Calculated properties

Sr4Cl7F [P-43m] was studied in HSE06@PBE, where its theoretical energy gap equals 6.34 eV. Within r2SCAN, rock-salt TaC [Fm-3m, No. 225] (under uniaxial strain of +3.6% in the [001] direction, other dimensions fixed) is found to have a basal-plane ρλ of 7.077 10⁻¹⁶ Ω m², a ρλ along the c-axis of 7.463 10⁻¹⁶ Ω m², a strain energy of 27.88 meV atom⁻¹ and an axial stress under uniaxial loading (tensile positive) of 21.62 GPa. rock-salt LiCl [Fm-3m, No. 225] ((110) in-plane biaxial strain of -3%) was studied in PBEsol, where its V/N equals 15.5 A^3/atom. In experiments on unstrained LiCl (Fm-3m), the volume is 17.00 Å³/atom (diffraction). Within r2SCAN, LiCd2Ge [Fm-3m, No. 225] is found to have a net magnetic moment μ of 0.00 μB per atom. Within r2SCAN, from the optical spectrum, CaMg2Au [Pnma] is found to have a plasma frequency of the conduction electrons of 2.82 eV. Within r2SCAN, beta-Si3N4 is found to have a largest principal effective mass of holes of 1.85 m0, an energy separation between the highest and second-highest valence bands at the VBM k-point of 1.17 eV, a closest approach in energy of the next band to the lowest conduction band in the vicinity of the CBM of 0.20 eV and a minimum energy spacing between the highest and second-highest valence bands near the band edge of 0.52 eV. Within PBEsol, HfO2: monoclinic HfO2 with 1 F, 1 La and 1 O added, and 1 Hf removed, in charge state −2, structure 6d4e5e is found to have an energy difference ΔE with respect to the starting configuration of 0.26 eV. KFeO2 [P3221] was studied in r2SCAN linear response, Monte Carlo, where its T_N (linear response) equals 1045 K. Measurements on KFeO2 (Pbca) find a Néel temperature of 983 K.